DFT results

Within SevenNet-0 (machine-learned potential), BaAuNiAs2 (space group I-4m2) (remark: doubtful: it relaxed to a cell whose proportions differ from the given one's by over 8%; without LO-TO splitting) is found to have a highest Γ-point phonon frequency of 171 cm⁻¹.

Within r²SCAN, chalcopyrite TlCuS2 (space group I-42d) (remark: without LO-TO splitting) is found to have a highest Γ-point phonon frequency of 290 cm⁻¹.

Within HSE, La2Ir2Ni (space group Immm) (+4.5% biaxial strain in the (001) plane, other dimensions held) (remark: without LO-TO splitting) is found to have a highest Γ-point phonon frequency of 187 cm⁻¹.

CaBiSe2F (space group P4/nmm) was studied in r2SCAN+rVV10 (remark: without LO-TO splitting), where its highest Γ-point phonon frequency equals 337 cm⁻¹.

Cu2HgGeSe2S2 (space group C2) was studied in r²SCAN (remark: without LO-TO splitting), where its highest Γ-point phonon frequency equals 352 cm⁻¹.

Sc2InGaO6 (space group P-3m1) (-1% uniaxial strain along [0001]) was studied in r²SCAN (remark: without LO-TO splitting), where its highest Γ-point phonon frequency equals 663 cm⁻¹.

Within PET-OMat-S (machine-learned potential), Sc2RuCd2 (space group I4/mmm) (in the Sc2RuZn2 lattice) (remark: without LO-TO splitting) is found to have a highest Γ-point phonon frequency of 346 cm⁻¹.

Within r²SCAN, La7GdO12 (space group I212121) (remark: without LO-TO splitting) is found to have a highest Γ-point phonon frequency of 524 cm⁻¹.

CaPdIn2 (space group Cmcm) was studied in r²SCAN (remark: without LO-TO splitting), where its highest Γ-point phonon frequency equals 191 cm⁻¹.

La2MgGeO6 (space group R-3) was studied in HSE (remark: without LO-TO splitting), where its highest Γ-point phonon frequency equals 732 cm⁻¹.

Within r2SCAN+rVV10, copper(II) hexafluoroantimonate (CuSb2F12) (space group P-1) (remark: without LO-TO splitting) is found to have a highest Γ-point phonon frequency of 706 cm⁻¹.

Within r²SCAN, K3(B12H12)Br (space group R-3m) (remark: without LO-TO splitting) is found to have a highest Γ-point phonon frequency of 2627 cm⁻¹.

Within EAM (force field), PtAu4 (space group I4/m) (remark: without LO-TO splitting) is found to have a highest Γ-point phonon frequency of 130 cm⁻¹.

Within PET-OMat-S (machine-learned potential), ordered HgSe0.25Te0.75 (space group Pm) (remark: without LO-TO splitting) is found to have a highest Γ-point phonon frequency of 146 cm⁻¹.

Within GGA-PBEsol, ordered In0.8Ga0.2Sb (space group Imm2) (remark: without LO-TO splitting) is found to have a highest Γ-point phonon frequency of 201 cm⁻¹.

Measurements on unstrained NbS2 (3-layer polytype, R3m) find a highest zone-centre phonon of 450 cm⁻¹ (Raman spectroscopy). Within rVV10, 2H-NbS2 (space group P63/mmc) (-1.2% biaxial strain in the (0001) plane) (remark: without LO-TO splitting) is found to have a highest Γ-point phonon frequency of 396 cm⁻¹.

Within r2SCAN+D3(BJ)-ATM, CsAuCl6 (space group R-3) (remark: without LO-TO splitting) is found to have a highest Γ-point phonon frequency of 329 cm⁻¹.

CaMg5P4 (space group P-3m1) was studied in r²SCAN (remark: without LO-TO splitting), where its highest Γ-point phonon frequency equals 357 cm⁻¹.

CaAsP (space group C2) was studied in r²SCAN (remark: without LO-TO splitting), where its highest Γ-point phonon frequency equals 417 cm⁻¹.

Hf2Se3Te (space group P3m1) (-2.25% uniaxial strain along [1-100]) was studied in rVV10 (remark: without LO-TO splitting), where its highest Γ-point phonon frequency equals 213 cm⁻¹.

Within HSE, Pd2Tl3 (space group P-3m1) (ε_biax = -1.6% in the (10-10) plane) (remark: without LO-TO splitting) is found to have a highest Γ-point phonon frequency of 161 cm⁻¹.

alpha-lanthanum disulfide was studied in r²SCAN (remark: without LO-TO splitting), where its highest Γ-point phonon frequency equals 421 cm⁻¹.

Experiment gives SiC (3-layer polytype, F-43m) a highest zone-centre phonon of 795 cm⁻¹ (Raman). Within r²SCAN, 2H-SiC (space group P63mc) (started as wurtzite) (remark: without LO-TO splitting) is found to have a highest Γ-point phonon frequency of 848 cm⁻¹.

Within r2SCAN+rVV10, FeSn2(CN)6 (space group P-3) (remark: without LO-TO splitting) is found to have a highest Γ-point phonon frequency of 2187 cm⁻¹.

Within vdW-DF-cx, TlHCl2 (space group P2_1/m) (remark: doubtful: it relaxed to a cell whose proportions differ from the given one's by over 8%; without LO-TO splitting) is found to have a highest Γ-point phonon frequency of 2118 cm⁻¹.

CoPtCuAl3 (space group Cmmm) was studied in PET-OMat-S (machine-learned potential) (remark: without LO-TO splitting), where its highest Γ-point phonon frequency equals 358 cm⁻¹.

Within r²SCAN, Ba2SeH2 (space group I4/mmm) (+1% biaxial strain in the (100) plane) (remark: without LO-TO splitting) is found to have a highest Γ-point phonon frequency of 843 cm⁻¹.

PuMg2 (space group Fd-3m) was studied in LDA (remark: without LO-TO splitting), where its highest Γ-point phonon frequency equals 366 cm⁻¹.

Within r²SCAN, SrIn2SnO6 (space group R-3) (remark: without LO-TO splitting) is found to have a highest Γ-point phonon frequency of 577 cm⁻¹.

Measurements on unstrained In2S3 (beta, I41/amd) find a highest zone-centre phonon of 368 cm⁻¹ (300 K, Raman). indium sulphide (In2S3) (space group R-3c) (ε_biax = +1% in the (10-10) plane) was studied in GGA-PBEsol (remark: without LO-TO splitting), where its highest Γ-point phonon frequency equals 328 cm⁻¹.

Within SG4, ordered Cd0.75Hg0.25Te (space group R3m) (remark: without LO-TO splitting) is found to have a highest Γ-point phonon frequency of 156 cm⁻¹.

Within LDA, GaAl4P2As3 (space group I-4m2) (remark: without LO-TO splitting) is found to have a highest Γ-point phonon frequency of 439 cm⁻¹.